DFT results

r²SCAN run on Ni₅PdGa₂ (Pbam) finished: ΔEf = -0.3 eV per atom
r²SCAN run on La₄Y₃In₄ (Immm) finished: ΔEf = -0.5 eV per atom
HSE run on CuAg₂SnSe₄ (I4̄) (remark: doubtful: it includes the strain energy of another functional's geometry) finished: ΔEf = -0.3 eV per atom
r2SCAN+U run on Ag₂CuMnO₄ (P2/m) finished: ΔEf = -1.0 eV per atom
r2SCAN+rVV10 run on C₁₀H₁₀AuN₂S₈ (P1̄) finished: ΔEf = 0.0 eV per atom
HSE run on Mg₃Zr₄ (I4/mmm) (remark: doubtful: it includes the strain energy of another functional's geometry) finished: ΔEf = 0.0 eV per atom
GGA-PBEsol run on RbSrCl₃ (P4/mbm) finished: ΔEf = -2.3 eV per atom
r²SCAN run on ScNiO₃ (R3̄c) finished: ΔEf = -2.4 eV per atom
LAK run on MgBeSi₂P₄ (I4̄) (remark: doubtful: it includes the strain energy of another functional's geometry) finished: ΔEf = -0.4 eV per atom
r²SCAN run on ThW6S8 (R-3) finished: ΔEf = -0.9 eV per atom
r2SCAN+U run on NiCoScF₇ (C2/m) finished: ΔEf = -3.0 eV per atom
r²SCAN run on Ga2V5S8 (P1) finished: ΔEf = -1.1 eV per atom
r²SCAN run on CaZnBiSb (I4/mmm) finished: ΔEf = -0.5 eV per atom
MACE-MPA-0 (machine-learned potential) run on Ge₃SnSeTe₃ (R3m) finished: ΔEf = -0.2 eV per atom
r2SCAN+rVV10 run on Ba₂CaIn₂As₄ (C2/m) finished: ΔEf = -1.1 eV per atom
LAK run on ilmenite NaBiO₃ (R3̄) finished: ΔEf = -1.2 eV per atom
DFT-LDA run on LuSbI6 (C2), sheet, 1 layer (remark: doubtful: it includes the strain energy of another functional's geometry) finished: ΔEf = -1.1 eV per atom
GGA-PBEsol run on B2 HfRh finished: ΔEf = -0.8 eV per atom [lab value: formation enthalpy = -192 kJ/mol]
r²SCAN run on L12 PdAu3 (Pm-3m) finished: ΔEf = -0.1 eV per atom [lab value: PdAu3 (alloy, Fm-3m): formation enthalpy = -0.082 eV/atom (298 K, direct reaction calorimetry)]
GGA-PBEsol run on Mg₄TiPt₅ (P4/mmm) finished: ΔEf = -0.8 eV per atom
DFT-LDA run on Ca₂Pd₃Ga (R3̄m) finished: ΔEf = -0.8 eV per atom
r²SCAN run on CaAu₅Al (I4̄m2) finished: ΔEf = -0.5 eV per atom
r²SCAN run on Mn₂ZrS₄ (P4₁22) finished: ΔEf = -1.4 eV per atom
HSE run on Sr3In2(PO4)4 (P21/c) finished: ΔEf = -2.6 eV per atom
LAK run on Ba2SmInSe5 (Cmc21) finished: ΔEf = -1.9 eV per atom
r2SCAN+rVV10 run on Ba₄Fe₂S₄I₅ (I4/m) finished: ΔEf = -1.8 eV per atom
r²SCAN run on AgCrTiS₄ (P1) finished: ΔEf = -1.0 eV per atom
r²SCAN run on Fe₆Rh₅Pd (Immm) finished: ΔEf = -0.2 eV per atom
r²SCAN run on Sr₂Ru₀.₄₆₇Rh₀.₅₃₃O₄ (I4/mmm), random solid solution finished: ΔEf = -2.3 eV per atom
r2SCAN+rVV10 run on Ag₂ReCl₆ (R3̄) finished: ΔEf = -0.8 eV per atom
r²SCAN run on CoNi₂Pt₃ (Cmmm) finished: ΔEf = -0.1 eV per atom
r2SCAN+rVV10 run on C24H28B2N4Ni (P-1) finished: ΔEf = -0.1 eV per atom